Computed values

compound & symmetry & case & experiment & theory & remark & result \\
\hline
Mn$_2$CrTe$_6$ & P-31m & - & - & r2SCAN+rVV10 & - & mean Mn Bader volume 12.3 Å³; mean Cr Bader volume 12.1 Å³; mean Te Bader volume 33.5 Å³ \\
hexagonal lanthanum(III) bromide & P6$_3$/m & - & - & r2SCAN+rVV10 & - & elastic stiffness constant C$_{11}$ 45.6 GPa; elastic stiffness constant C$_{12}$ 18.0 GPa; elastic stiffness constant C$_{13}$ 31.3 GPa; elastic stiffness constant C$_{33}$ 61.5 GPa; elastic stiffness constant C$_{44}$ 26.4 GPa \\
Zr4Ti2Zn3C3 & C2/c & - & - & r2SCAN & - & EFG V$_{zz}$ (Ti) -0.66 ×10²¹ V/m²; asymmetry parameter of the electric field gradient at Ti 0.97; magnitude of C$_Q$(Ti) 3.94 MHz; position of the highest-frequency peak in the titanium NQR spectrum 0.759 MHz \\
Ag$_3$Zn$_2$ & C2/m & - & - & r2SCAN & - & unscreened Drude plasma energy 8.72 eV; smallest principal Drude plasma energy ħω_p 7.89 eV; −ε$_1$/ε$_2$ at 633 nm 3.0; absorptance averaged over the solar spectrum in the opaque limit 17 %; visible light transmittance of a 10 nm film 39 %; width of the energy range where the principal components of Re ε differ in sign 0.00 eV \\
CsCa(CO$_3$)F & P-62m & - & - & r2SCAN & - & number of 5p electrons per cesium atom in filled states 5.9; normalized first moment of the occupied Cs 5p projected density of states about the VBM -6.36 eV; number of 2p electrons per carbon atom in filled states 1.4; normalized first moment of the occupied C 2p projected density of states about the VBM -5.86 eV; number of 2p electrons per oxygen atom in filled states 4.9; normalized first moment of the occupied O 2p projected density of states about the VBM -3.06 eV \\
Li2MgGeO4 & Pmn21 & - & band gap 5.47 eV (orthorhombic Pmn2_1, powder, 300 K, diffuse reflectance spectroscopy) & HSE06 & - & calculated lowest direct bandgap 5.81 eV; calculated band-gap energy (incl. SOC) 5.81 eV \\
SrRh$_5$P$_3$ & Cmcm & - & - & r2SCAN & - & number of 4d electrons per rhodium atom in filled states 8.3; band center ε_4d − E$_F$ of occupied Rh states -2.95 eV; number of 3p electrons per phosphorus atom in filled states 3.5; band center ε_3p − E$_F$ of occupied P states -4.82 eV \\
Ba(NO$_3$)Cl & Pnma & vacancy on the O sublattice, 8d: 0.07, 0.55, 0.35 & - & r2SCAN with HSE06 band edges & further charges may be stable & 0–0 transition energy for electron capture starting from charge state +1 3.59 eV; reorganization energy for electron capture by the q = +1 defect 1.68 eV; average vibrational quantum for electron capture by a centre of charge +1 113 meV; classical CC-diagram barrier to nonradiative electron trapping by a defect of charge +1 0.55 eV; free-to-bound emission peak (radiative electron capture, initial q = +1) 1.92 eV; 300 K emission peak width (FWHM) for capture of a CBM electron by the +1 charge state 1.04 eV \\
Cu$_2$HgSiSe$_4$ & I-42m & - & - & r2SCAN+rVV10 & - & a-axis lattice thermal conductivity at 300 K (r2SCAN, phonon BTE) 1.44 W/(m K); lattice thermal conductivity along the b axis at 300 K (BTE, r2SCAN) 1.44 W/(m K); lattice thermal conductivity κ$_L$ in the c direction at 300 K from the phonon BTE with the r2SCAN functional 1.04 W/(m K); phonon MFP at 50% of cumulative κ$_L$ at 300 K from the Boltzmann transport equation with r2SCAN 30.3 nm; average lattice thermal conductivity κ$_L$ at 300 K without isotope scattering (Boltzmann transport equation, r2SCAN) 1.31 W/(m K); Γ$_{4ph}$/Γ$_{total}$ of heat-carrying phonons at 300 K (r2SCAN, BTE) 25.6 % \\
Fe5Co4Ge & C2/m & - & - & r2SCAN & - & particle elongation (Gibbs–Wulff construction) 1.02; equilibrium crystal shape (ECS) flatness 1.05; mean specific surface energy of the Wulff polyhedron 2.45 J m⁻²; formation energy at a particle size of 5 nm 0.046 eV/atom; sphericity of the equilibrium crystal shape 0.96 \\
cubic trisilicon tetranitride & - & N interstitial & - & HSE06 & further charges may be stable & ε(3+/+) − E$_v$ 1.48 eV; E$_c$ − ε(3+/+) 3.27 eV; ε(+/0) − E$_v$ 1.81 eV; E$_c$ − ε(+/0) 2.94 eV; ε(0/−) − E$_v$ 2.41 eV; E$_c$ − ε(0/−) 2.34 eV \\
PtSnSe & Pca2$_1$ & - & - & r2SCAN & - & largest phonon frequency in the Brillouin zone 220 cm⁻¹; frequency of the uppermost LO branch as q → 0 218 cm⁻¹; phonon band center 150 cm⁻¹; Debye temperature θ$_D$ from the average phonon frequency 288 K; maximum phonon gap width Δω$_{max}$ 6 cm⁻¹; ZPE 27.9 meV atom⁻¹ \\